Laboratory data

| formula | conventional cell volume [Å³], experimental |
|---|---|
| KC2O2N5 (P-1, 40 atoms per cell, 100 K, diffraction) | 508.9 |
| CuSiH8O4F6 (P21/c, 40 atoms per cell, 296 K, diffraction) | 354.6 |
| Y2Mn2O7 (Fd-3m, Z = 8) | 973.8 |
| K3Ta3B2O12 (P-62m, Z = 1, diffraction) | 260.4 |
| YAsO4 (zircon, I41/amd, Z = 4) | 310 |
| FeSi (cubic, P213, Z = 4) | 90.52 |
| SrAu2 (Imma, Z = 4, diffraction) | 289.8 |
| BaCr2As2 (ThCr2Si2 type tetragonal, I4/mmm, 10 atoms per cell, 2 K, powder neutron diffraction) | 212.3 |
| BaSn (Cmcm, Z = 4, diffraction) | 308.3 |
| Zn2Zr (cubic, Fd-3m, Z = 8, X-ray diffraction) | 404.6 |
| YB2Ru3 (P6/mmm, Z = 1, diffraction) | 78.78 |
| PrCoGe (PbFCl type, P4/nmm, 6 atoms per cell) | 119.6 |
| KI (cubic, Fm-3m, 8 atoms per cell) | 352.8 |
| Zn2TiO4 (alloy, Fd-3m, 56 atoms per cell, neutron powder diffraction) | 607.9 |
| NaPH7O6 (C2/c, 120 atoms per cell, diffraction) | 1126 |
| Na3VS3O (Pnma, 32 atoms per cell, diffraction) | 673.5 |
| Sm2O3 (Ia-3, 80 atoms per cell, diffraction) | 1300 |
| NaHf2VF11 (C2/m, Z = 2, diffraction) | 427.5 |
| SiC (3C, F-43m, Z = 4, 300 K) | 82.82 |
| Mg2Sn (antifluorite, Fm-3m, Z = 4) | 312.2 |
| MgTi2O5 (Cmcm, Z = 4, powder XRD) | 363.9 |
| Pd (fcc, Fm-3m, 4 atoms per cell) | 59.78 |
| UGe3 (AuCu3 type, Pm-3m, 4 atoms per cell) | 74.09 |
| LaNi4B (P6/mmm, 12 atoms per cell, diffraction) | 166.8 |